[rVV10] C6BrCl2N3O6 in C2, #5, pressure: 1.5 GPa: volume per atom = 14.9 Å^3/atom
[DFT-HSE06] Ti2CaSrO6 in Imm2, #44: cell length a = 5.459 angstrom, length of lattice vector b = 7.680 angstrom, length of lattice vector c = 5.485 angstrom, mass per unit volume = 4.612 g/cm^3, ⟨d_NN⟩ = 2.016 angstrom
[r²SCAN with hybrid band edges] a-Al0.6Si0.4N1.13 in contact with 4H-SiC (remark: a learned potential made the glass): VBO (barrier for holes) = 0.207 eV
[DFT-r2SCAN] KZnPO4 (potassium zinc phosphate) in Pna2_1, #33: principal EFG component V_zz at the K site = -1.64 ×10²¹ V/m², η of the EFG at K = 0.85, K quadrupolar coupling magnitude = 2.39 MHz, highest ν_NQR(K) = 1.33 MHz, principal EFG component V_zz at the Zn site = 2.80 ×10²¹ V/m², η of the EFG at Zn = 0.40
[r²SCAN+rVV10] PdCu2SiTe4 in I-42m, #121: occupied Te 5s band center relative to the Fermi level = -11.81 eV, Te 5p orbital occupancy per atom = 4.4, occupied Te 5p band center relative to the Fermi level = -3.45 eV
[DFT-r2SCAN] Ni3Ge(001) slab in I4/mmm, #139, top layer 2 Ni, then NiGe: vacuum work function = 4.90 eV
[DFT-r2SCAN] Pt3Th in Pm-3m, #221: formation energy = -1.12 eV/atom
[DFT-r2SCAN] Hf5Ru4Cu in P4/mmm (remark: metallic, and in good metals electrons carry most of the heat): ratio of bulk modulus to shear modulus = 2.03, compressional wave velocity = 4.84 km/s, transverse sound velocity = 2.64 km/s, Debye sound velocity v_D = 2.95 km/s, Debye temperature = 342 K, minimum lattice thermal conductivity κ_min = 0.86 W m-1 K-1
[DFT-r2SCAN] Au3Sn in I4/mmm: formation energy = 0.01 eV/atom
[DFT-r2SCAN] tetragonal Nb5Ge3: reflectance at a wavelength of 450 nm = 48 %, reflectance at a wavelength of 550 nm = 49 %, reflectance at a wavelength of 633 nm = 53 %, reflectance at a wavelength of 650 nm = 53 %
[B1WC] β-copper gallium oxide: calculated minimum direct band gap = 1.243 eV; vs measured: band gap = 1.47 eV (powder, diffuse reflectance absorption edge)
[DFT-r2SCAN] Ga4In2O9 in P-3c1, #165, temperature: 600 K: phonon frequency below which 50% of the heat is carried for a grain size of 100 nm = 79 cm⁻¹, phonon frequency below which 90% of the heat is carried for a grain size of 100 nm = 215 cm⁻¹
[DFT-r2SCAN] RbC3O3N7 in Pca2_1, #29: N 2p orbital occupancy per atom = 3.1, DOS-weighted average of E − E_VBM over occupied N 2p states = -3.59 eV
[r²SCAN+rVV10] GaZn2Ba6 in Fmmm, #69: shear elastic modulus = 9.7 GPa, Young's modulus = 24.1 GPa, Poisson's ratio ν = 0.25, mass per unit volume = 4.45 g/cm^3, inverse volume compressibility = 15.3 GPa, A_U = 0.69
[DFT (LDA)] CoCuAl2 in Cmme: calculated E_g = 0.00 eV
[DFT-r2SCAN] 9R copper: average QTAIM charge of Cu = 0.00 e